Task: give the experimental result for Mn3B7ClO13 (Pca21, Z = 4, diffraction).
Answer: unit cell volume 926.6 Å³